Values from experiment

composition, source, volume of the unit cell
"Cs3Nb2AsSe11 (Cc, Z = 4, diffraction)", experimental, "2114 Å³, or 31.08 Å³ per atom"
"C11H12FIN4O3 (P1, 32 atoms per cell, 293 K, diffraction)", experimental, "329.6 Å³, or 10.30 Å³ per atom"
"Ga2O3 (C2/m, Z = 4, 273 K, diffraction)", experimental, "208.8 Å³, or 10.44 Å³ per atom"
"CdO (sodium chloride structure, Fm-3m, 8 atoms per cell, 298 K)", experimental, "103.2 Å³, or 12.90 Å³ per atom"
"NiSb2O6 (tetragonal trirutile, P42/mnm, Z = 2, powder X-ray diffraction)", experimental, "198.7 Å³, or 11.04 Å³ per atom"
"N2 (β, hexagonal close-packed, P63/mmc, Z = 2)", experimental, "93.4 Å³, or 23.35 Å³ per atom"
"CeHg (CsCl type, Pm-3m, 2 atoms per cell)", experimental, "55.57 Å³, or 27.78 Å³ per atom"
"YbB4 (UB4 type, P4/mbm, 20 atoms per cell)", experimental, "198.9 Å³, or 9.95 Å³ per atom"
"Sm4Se3O4 (Amm2, Z = 2, 293 K, diffraction)", experimental, "418.4 Å³, or 19.02 Å³ per atom"
"CaMnO3 (Pnma, Z = 4, powder, X-ray diffraction)", experimental, "207.5 Å³, or 10.38 Å³ per atom"
"SeO2 (P42/mbc, Z = 8, diffraction)", experimental, "354.6 Å³, or 14.77 Å³ per atom"
"BH2C2NF4 (P21, 20 atoms per cell, 173 K, diffraction)", experimental, "233 Å³, or 11.65 Å³ per atom"